{"formula": "VBa3O5", "sg": "#140", "xc": "r2SCAN+U", "remark": "the magnetic order is undecided", "maximum magnetic moment on an individual atom [μ_B]": 0.71, "magnetization [T]": 0.00, "energy of the lowest non-ferromagnetic order relative to the ferromagnetic state [meV per magnetic atom]": 0.0}
{"formula": "V6P4O19H3F", "sg": "#1", "xc": "r2SCAN+U", "maximum magnetic moment on an individual atom [μ_B]": 2.21, "magnetization [T]": 0.00, "energy of the lowest non-ferromagnetic order relative to the ferromagnetic state [meV per magnetic atom]": -23}
{"formula": "BiFeO4", "sg": "I41md", "xc": "r2SCAN+U", "maximum magnetic moment on an individual atom [μ_B]": 3.99, "magnetization [T]": 0.00, "energy of the lowest non-ferromagnetic order relative to the ferromagnetic state [meV per magnetic atom]": -104}
{"formula": "Co19Pr5B6", "sg": "#191", "xc": "DFT (r2SCAN)", "remark": "4f moments left out; the magnetic order is undecided", "maximum magnetic moment on an individual atom [μ_B]": 1.94, "magnetization [T]": 0.58, "Fermi-level spin polarization magnitude [%]": 45, "observed": "saturation moment per atom = 0.79 μB (saturation magnetization)"}
{"formula": "FeSb2O4", "sg": "#135", "xc": "r2SCAN+U", "maximum magnetic moment on an individual atom [μ_B]": 3.47, "magnetization [T]": 0.00, "energy of the lowest non-ferromagnetic order relative to the ferromagnetic state [meV per magnetic atom]": -16, "observed": "ordered moment = 3.8 μB (for Fe, 4.2 K, neutron powder diffraction)"}
{"formula": "Y5C", "sg": "#164", "xc": "DFT (r2SCAN)", "remark": "the magnetic order is undecided", "maximum magnetic moment on an individual atom [μ_B]": 0.42, "magnetization [T]": 0.15, "Fermi-level spin polarization magnitude [%]": 6, "energy of the lowest non-ferromagnetic order relative to the ferromagnetic state [meV per magnetic atom]": 1}
{"formula": "ScNiCaO4", "sg": "#4", "xc": "r2SCAN+U", "maximum magnetic moment on an individual atom [μ_B]": 1.01, "magnetization [T]": 0.00, "energy of the lowest non-ferromagnetic order relative to the ferromagnetic state [meV per magnetic atom]": -2}
{"formula": "Zn2IrEu", "sg": "#63", "xc": "DFT (r2SCAN)", "maximum magnetic moment on an individual atom [μ_B]": 6.68, "magnetization [T]": 0.00, "Fermi-level spin polarization magnitude [%]": 0.00, "energy of the lowest non-ferromagnetic order relative to the ferromagnetic state [meV per magnetic atom]": -10}
{"formula": "CaIr2O6", "sg": "P-31m", "xc": "hybrid DFT (HSE06)", "remark": "the magnetic order is undecided", "maximum magnetic moment on an individual atom [μ_B]": 0.81, "magnetization [T]": 0.00, "energy of the lowest non-ferromagnetic order relative to the ferromagnetic state [meV per magnetic atom]": -11}
{"formula": "Mn2SrGe", "sg": "#139", "xc": "DFT (r2SCAN)", "maximum magnetic moment on an individual atom [μ_B]": 4.04, "magnetization [T]": 0.27, "Fermi-level spin polarization magnitude [%]": 10}
{"formula": "Fe2Sr3O5", "sg": "#71", "xc": "DFT (r2SCAN)", "maximum magnetic moment on an individual atom [μ_B]": 3.30, "magnetization [T]": 0.00, "energy of the lowest non-ferromagnetic order relative to the ferromagnetic state [meV per magnetic atom]": -120.8, "observed": "ordered moment = 2.76 μB (for Fe, 1.4 K, neutron powder diffraction)"}
{"formula": "Ti5V2O13", "sg": "P-1", "xc": "r2SCANh", "maximum magnetic moment on an individual atom [μ_B]": 1.46, "magnetization [T]": 0.00, "energy of the lowest non-ferromagnetic order relative to the ferromagnetic state [meV per magnetic atom]": -27}
{"formula": "Co16FeMn7Si8", "sg": "#225", "xc": "DFT (r2SCAN)", "maximum magnetic moment on an individual atom [μ_B]": 3.12, "magnetization [T]": 1.37, "Fermi-level spin polarization magnitude [%]": 100, "energy of the lowest non-ferromagnetic order relative to the ferromagnetic state [meV per magnetic atom]": 45}
{"formula": "FeScTaO5", "sg": "P-1", "xc": "r2SCAN+U", "maximum magnetic moment on an individual atom [μ_B]": 3.37, "magnetization [T]": 0.00, "energy of the lowest non-ferromagnetic order relative to the ferromagnetic state [meV per magnetic atom]": -4}
{"formula": "Cu2CaO3", "sg": "#59", "xc": "r2SCAN+U", "maximum magnetic moment on an individual atom [μ_B]": 0.60, "magnetization [T]": 0.00, "energy of the lowest non-ferromagnetic order relative to the ferromagnetic state [meV per magnetic atom]": -121, "observed": "ordered moment = 0.2 μB (for Cu)"}
{"formula": "Al4FeMn", "sg": "#123", "xc": "DFT (r2SCAN)", "maximum magnetic moment on an individual atom [μ_B]": 2.89, "magnetization [T]": 0.00, "Fermi-level spin polarization magnitude [%]": 0.00, "energy of the lowest non-ferromagnetic order relative to the ferromagnetic state [meV per magnetic atom]": -14}